DFT results

Task: estimate the r²SCAN+rVV10 with HSE06 band edges result for MgGeN₂(100)/Cu₂CdGeS₄(110).
Answer: ΔEv (film relative to the substrate) -0.292 eV and ΔEc (film relative to the substrate) 2.18 eV

Q: What does HSEsol give for the (110) face of YSc₂Pd₃ in P4/mmm (t_film = 4.7 Å)?
A: The computed electronic band gap is 0.0 eV.

Task: estimate the r²SCAN result for yttrium hydride oxide in R3̄m.
Answer: computed electronic band gap 3.4 eV
Experimentally, YHO (fcc) has an optical gap of 3.6 eV (film, direct allowed transitions, approximate value).

Q: What does r²SCAN give for B1 indium(III) arsenide (uniaxially strained by -1.5% along [110])?
A: The wavenumber of the lowest-lying optical phonon at the Brillouin zone centre (negative if imaginary) is 110.7 cm⁻¹.

Task: estimate the r²SCAN result for zinc-blende gallium(III) arsenide (remark: without LO-TO splitting).
Answer: highest optical phonon frequency at Γ 265 cm⁻¹
As measured, GaAs (F-43m) has a highest zone-centre phonon of 268.2 cm⁻¹ (far-infrared ellipsometry).

Task: estimate the r²SCAN result for Hg2Ta2O7 in Fd-3m.
Answer: asymmetry parameter η of the Ta EFG tensor 0.00

Task: estimate the r²SCAN result for the (0001) face of CsLiB₂C₁₄ in P6̄m2.
Answer: surface energy 0.3 J m-2

Q: What does r²SCAN+rVV10 give for Ba₇SbSe₅ in Cmcm?
A: The elastic tensor component C44 is 14.6 GPa, the elastic tensor component C55 is 19.4 GPa and the elastic tensor component C66 is 29.1 GPa.